DFT results

SevenNet-0 (machine-learned potential) gives Al3SbAs2 (P-3m1) (P3m1-ordered, unlike-pair fraction 17%) a volume of 20.3 Å^3/atom.
DFT (PBEsol) gives La2Co2GeSi (P4mm) a net magnetization of 0.11 Bohr magnetons per atom.
r2SCAN meta-GGA gives A15 Cr3Si an occupation n_3d per Cr atom of 5.3, a Cr 3d-band center vs. EF (occupied states) of -2.48 eV, an occupation n_3p per Si atom of 3.0 and a Si 3p-band center vs. EF (occupied states) of -4.46 eV.
dielectric-dependent PBE0 gives amorphous Ga0.6Hf0.4O1.7 on AlGaAs2 (remark: a learned potential made the glass; this method failed its lab check) a calculated electronic band gap of the insulating layer of 5.329 eV.
r2SCAN+rVV10 gives amorphous Zn77Ge13Si10 oxide (remark: a learned potential made the glass) a harmonic vibrational heat capacity per unit mass at 500 K of 0.602 J/(g K) and a harmonic vibrational heat capacity per unit mass at 600 K of 0.622 J/(g K).
r2SCAN+rVV10 gives InTe-I a mean atoms-in-molecules (AIM) charge on In of 0.67 e and a mean atoms-in-molecules (AIM) charge on Te of -0.67 e.
r2SCAN meta-GGA predicts that L12 ZrRh3 has a volume of 15.2 Å^3/atom. Experiment gives ZrRh3 (Pm-3m) a volume of 14.68 Å³/atom (diffraction).
r2SCAN meta-GGA predicts that La2Au4InGe3 (P-4m2) has a calculated band-gap energy (incl. SOC) of 0.00 eV.
DFT (PBEsol) predicts that NbTi3Sb2P2 (P3m1) (uniaxially strained by +3% along [0001]) has a wavenumber of the lowest-lying optical phonon at the Brillouin zone centre (negative if imaginary) of 95.35 cm^-1.
r2SCAN+rVV10 and r2SCAN predicts that Sr4SnSe5 (I4) has a maximum thickness-shear-mode (TSM) coupling coefficient k² of 0.3 %, a maximum e31,f of 0.11 C m⁻² and a maximum thin-film energy harvesting figure of merit of 0.1 GPa.
r2SCAN meta-GGA predicts that AgGa2S4 (P-42m) has a reflectivity at 450 nm of 13 %, a reflectivity at 550 nm of 10 %, a reflectivity at 633 nm of 11 % and a reflectivity at 650 nm of 11 %.
r2SCAN meta-GGA gives stannite-type Cu2ZnSiTe4 a formation energy from the elements of -0.23 eV atom⁻¹.
r2SCAN+rVV10 gives BAs(110) covered by Pd(110) a minimum distance across the interface d_min of 2.07 angstrom and an interfacial dipole shift of -0.28 eV.
r2SCAN meta-GGA gives CaLa6In5 (Immm) a calculated band-gap energy of 0.00 eV.
r2SCAN+rVV10 gives SrMnO3(111) covered by Hf(0001) (remark: this method failed a lab check: work of separation) a work of interfacial separation of 5.03 J m⁻².
PET-OMat-S (machine-learned potential) gives InGaAlAs3 (Pmm2) a formation energy from the elements of -0.33 eV atom⁻¹.
PBEsol+D3(BJ) predicts that SrCa3O4 (Pm-3m) (under biaxial strain of +3% in the (001) plane) has a strain energy per atom of 18.78 meV/atom and a mean in-plane stress σ∥ (positive = tensile) of 6.590 GPa.
r2SCAN meta-GGA gives W3B (Cmcm) a CIE 1976 lightness of 79, an a* of 0.00, a b* (CIELAB color) of 2 and a chroma (C*ab) of 2.
r2SCAN+rVV10 gives anti-Ruddlesden-Popper Sr4Sb2O a ΔE_hull of 0.0 meV/atom, a crystal binding energy relative to isolated atoms of 4.16 eV atom⁻¹, a mass density of 4.79 g cm⁻³ and a formation energy per atom including spin-orbit coupling of -1.845 eV atom⁻¹.
HSE06 hybrid DFT predicts that As substituting for S in Ag2HgSnS2Se2 (C2) (1 in 8) has a calculated HOMO-LUMO gap of 0.000 eV.
AK13 predicts that rhombohedral BaTiO3 (R3m) has a calculated band-gap energy of 2.90 eV. Experiment gives BaTiO3 (perovskite, P4mm) a band gap of 3.22 eV.
r2SCAN meta-GGA predicts that Ca2Rh5ZnSi2 (P4/mbm) has a ratio of absorption cross-section to particle volume for a small sphere suspended in water at wavelengths of 400 to 700 nm of 20 μm²/μm³ and a ratio of absorption cross-section to particle volume for a small sphere suspended in water at wavelengths of 700 to 1350 nm of 6.2 μm²/μm³.
r2SCAN meta-GGA predicts that PrPtSn (P-62m) has an unscreened intraband plasma energy of 2.45 eV, a lowest bare plasma energy over all polarisations of 1.95 eV, a position of the lowest plasmon resonance of 13.64 eV, a solar absorptance αs (opaque) of 48 %, a luminous transmittance of a 10 nm thick film of 24 % and a width of the photon-energy range with hyperbolic dispersion of 0.00 eV.
r2SCAN meta-GGA gives InAlF6 (R-3) an in-plane (ab) electron effective mass of 0.63 m0 and a c-axis electron effective mass of 0.58 m0.
r2SCAN meta-GGA predicts that Sc3Au2Hg3 (P-62m) has a main component Vzz of the EFG tensor at Sc of 2.93 ×10²¹ V/m², a ηQ(Sc) of 0.75, a modulus of the scandium nuclear quadrupole coupling e²Qq/h of 15.6 MHz and a highest Sc NQR frequency of 3.15 MHz.
r2SCAN meta-GGA gives BaPd2In2 (I4/mmm) a CIE 1976 lightness of 84, an a* of -3, a b* (CIELAB color) of 37 and a chroma (C*ab) of 37.
r2SCAN+rVV10 gives CsYP2Se7 (C2) a hole effective mass at 5° from [101] of 1.5 m0, a hole effective mass at 23° from [10−1] of 2.2 m0 and a hole mass along the b-axis of 2.2 m0.
r2SCAN+rVV10 predicts that AgMgPS4 (Pc) has a net magnetization of 0.00 Bohr magnetons per atom.
r2SCAN+rVV10 predicts that LiCdSb (F-43m) (300 K) has a κph of 4.4 W m-1 K-1, a lattice thermal conductivity without isotope scattering of 4.5 W m-1 K-1, a lattice contribution to the thermal conductivity with 100 nm grains of 2.5 W m-1 K-1, a lattice contribution to the thermal diffusivity of 2.7 mm²/s, a volumetric heat capacity at constant volume of 1.60 MJ/(m³ K) and a heat-capacity-weighted anharmonic linewidth-to-frequency ratio in percent of 2.8. Experiment gives it a thermal conductivity of 3.2 W/(m K) (polycrystal, 303 K, less the electrons' part, laser flash).
PET-OMat-S (machine-learned potential) predicts that Fe7TlN2 (P4/mmm) has a volume of 11.5 Å^3/atom.
r2SCAN meta-GGA gives Y6Pd5Au (Immm) an Y 4d contribution to N(EF) in states per eV per Y atom of 0.74, a Pd 4d contribution to N(EF) in states per eV per Pd atom of 0.19 and an Au 5d contribution to N(EF) in states per eV per Au atom of 0.097.
r2SCAN meta-GGA predicts that Ta4AuGaC2 (P-6m2) has an unscreened intraband plasma energy of 3.88 eV, a lowest bare plasma energy over all polarisations of 1.84 eV, a position of the lowest plasmon resonance of 19.83 eV, a plasmonic quality factor −ε1/ε2 at 633 nm of 0.01, a solar absorptance αs (opaque) of 43 % and a luminous transmittance of a 10 nm thick film of 23 %.